Crystal, Symmetry, System, experimental value, Theory, Remark, Result
MgAs2O4, P4_2/mbc, calculated at 300 K, -, r²SCAN, -, phonon frequency at 50% of cumulative κ_lat (grain size 100 nm) 74 cm-1; phonon frequency at 90% of cumulative κ_lat (grain size 100 nm) 367 cm-1
Ni2P2O7, C2/m, -, -, r2SCAN+U, has imaginary modes, frequency of the most unstable phonon mode -22 cm-1; max. phonon frequency 1253 cm-1; maximum longitudinal phonon frequency at the Gamma point 1253 cm-1
Ca3SbBr3, Pm-3m, -, -, r2SCAN+rVV10, -, V/N 31.9 Å^3/atom
Nd6Cu16Al7, Fm-3m, -, -, r²SCAN, -, V/N 16.8 Å^3/atom
β-iron(II) molybdate, -, -, -, r2SCAN+U, -, electron effective mass m* 5.30 m_0
NbBO4(100)/SrTa4O11(10-12), -, -, -, r2SCAN+rVV10, -, shortest interatomic distance across the interface 1.84 Å
Ba2Mg3H10, C2/m, (11-2) surface, -, r²SCAN, -, γ_surf 0.54 J m⁻²
KSmS2(0001)/Ba3W2O9(11-23), -, -, -, r2SCAN+rVV10, -, ideal work of separation 0.305 J m⁻²; shortest interatomic distance across the interface 2.50 Å; interface dipole potential step ΔV -1.62 eV
Dy2CuB8O16, P2_1/c, -, -, r2SCAN+U, -, average net Bader charge per Dy atom 2.32 e; average net Bader charge per Cu atom 1.30 e; average net Bader charge per B atom 2.44 e; average net Bader charge per O atom -1.59 e
BiTe, P-3m1, -, -, r2SCAN with spin–orbit coupling, "The undoped crystal's own electrons and holes change the coefficient by 10 μV/K or more up to 10²⁰ per cm³ at 300 K, up to 10²⁰ at 600 K and up to 10²⁰ at 900 K, and the second set's often at heavier doping and lower temperature too. Those values, of which some even have their sign reversed, hang on the overlap, and on giving electrons and holes the same relaxation time. r2SCAN can close a real gap. HSE06 gives these bands no gap", undoped a-axis Seebeck coefficient at 300 K 62 μV/K; undoped a-axis Seebeck coefficient at 600 K 15 μV/K; undoped a-axis Seebeck coefficient at 900 K -24 μV/K
CuTe, R3m, -, CuTe (Pmmn): formation enthalpy -6 kcal/mol (298 K), r2SCAN+rVV10, -, formation energy per atom 0.00 eV per atom
RaCaI4, P2/c, -, -, r2SCAN+rVV10, -, electric field gradient (EFG) Vzz at radium nuclei -8.02 ×10²¹ V/m²; Ra quadrupolar asymmetry parameter ηQ 0.47; electric field gradient (EFG) Vzz at calcium nuclei 0.96 ×10²¹ V/m²; Ca quadrupolar asymmetry parameter ηQ 0.88; magnitude of e²qQ/h at the Ca site 0.947 MHz; highest pure quadrupole resonance frequency of calcium 0.186 MHz
Sr2VS4, P2_1/m, -, -, r2SCAN+rVV10 shifted to the HSE06 gap, -, "computed optical absorption onset relative to Eg 0.07 eV; direct optical absorption onset E_onset at 10 μm⁻¹ 2.02 eV; α_dir(589 nm) 20 per μm; ideal solar cell efficiency η (thickness L = 0.5 μm, direct absorption) 22.4 %"
C7H5NS5, P-1, -0.5% [100] uniaxial strain, -, PBEsol+D3(BJ), -, computed direct band gap 1.200 eV
C15H11Br2CuN2O, P-1, -, -, HSE, -, computed energy band gap 1.43 eV
chalcopyrite magnesium germanium phosphide, -, -, "MgGeP2 (sphalerite, F-43m): band gap 2.0 eV", WC, -, computed direct band gap 1.297 eV
cubic antiperovskite Sr3BiN, -, "antisite N on the Bi sublattice, Δμ at the growth limit of lowest defect ΔHf", -, r2SCAN+rVV10 with HSE06 band edges, -, defect formation energy with EF halfway between the VBM and CBM 2.31 eV
KGeBS4, P2_1, -, -, r²SCAN, -, hull distance 0.0 meV atom⁻¹; cohesive energy (E_coh) 4.02 eV per atom; density ρ 2.51 g/cm³
RbNa3Ag2As2, Pm, -, -, r2SCAN+rVV10, -, V/N 25.2 Å^3/atom
BaSmCuO2(BO3), P4bm, -, -, r2SCAN+U, -, number of 5p electrons per barium atom in filled states 5.9; occupied Ba 5p band centre relative to the VBM -11.37 eV; number of 5d electrons per samarium atom in filled states 1.2; occupied Sm 5d band centre relative to the VBM -3.39 eV; number of 3d electrons per copper atom in filled states 9.2; occupied Cu 3d band centre relative to the VBM -3.61 eV
LuTaN2O, Pmc21, -, -, r²SCAN, -, direction-averaged hole mass mh (harmonic mean) 0.673 m_0
HgO, P63mc, -, HgO (Imm2): volume 16.13 Å³/atom (diffraction), PET-OMat-S (machine-learned potential), -, V/N 18.7 Å^3/atom
Fe2Se3S, Pm, "(100) surface, outermost layer S, subsurface Fe, from the bulk band edges", -, HSE, -, E_vac − E_CBM 4.25 eV
MnPt8, I4/mmm, "neutral Pt vacancy (next to 2 Mn and 10 Pt), periodic cell with 27 atoms", -, PBEsol+DMFT, -, largest lasting magnetic moment of any d shell in the paramagnetic regime 3.932 μ_B; largest equal-time local magnetic moment of any d shell 4.043 μ_B
alpha-quartz silica, -, free holes, -, PBEsol on HSE06 bands with spin–orbit coupling, "At their thermal speed the carriers would travel less than 0.5 nm between collisions, so transport in bands, which the calculation assumes, doesn't hold", maximum phonon energy 155 meV
LaMg6Ga2, P4/mmm, -, -, r²SCAN, -, bulk elastic modulus 49 GPa
CaFe2O4-type BaHo2O4, -, -, -, r2SCAN+rVV10, -, formation energy per atom -3.71 eV per atom
FeNi, Pmma, -, -, r²SCAN, -, free-carrier plasma energy without interband screening 6.78 eV; smallest eigenvalue of the unscreened plasma frequency tensor 6.34 eV; lowest plasmon energy ħω_pl 14.58 eV; solar energy absorption of an opaque layer 36 %; daylight transmittance of a 10 nm film 15 %; hyperbolic window width 0.00 eV
Zr3RhPt2Zn2Al, Amm2, -, -, r²SCAN, -, mean Bader basin volume V_Bader of Zr 13.8 Å3; mean Bader basin volume V_Bader of Rh 23.8 Å3; mean Bader basin volume V_Bader of Pt 26.2 Å3; mean Bader basin volume V_Bader of Zn 14.9 Å3; mean Bader basin volume V_Bader of Al 8.4 Å3
TiNb3CN3, P3m1, -, -, vdW-DF3-opt1, -, computed energy band gap 0.00 eV
NaLi3Sr2O4, Cm, -, -, GGA-PBEsol, -, G_VRH 42.82 GPa; Hill Young's modulus EH 107.7 GPa; largest normal-mode wavenumber at the simulation cell's Brillouin-zone center 548.9 cm-1; mixing energy relative to Na2SrO2 and Li2SrO2 in the P-3m1 structure 22.53 meV atom⁻¹; polycrystalline Poisson's ratio ν (Hill average) 0.258; longitudinal acoustic velocity (polycrystalline average) 5.973 km/s
TlTcBr6, C2/m, -, -, r2SCAN+rVV10, -, monolayer thickness between outermost atomic centers 3.58 Å; centre-to-centre layer separation in the crystal 5.52 Å; nearest atom-pair distance across the interlayer gap 3.75 Å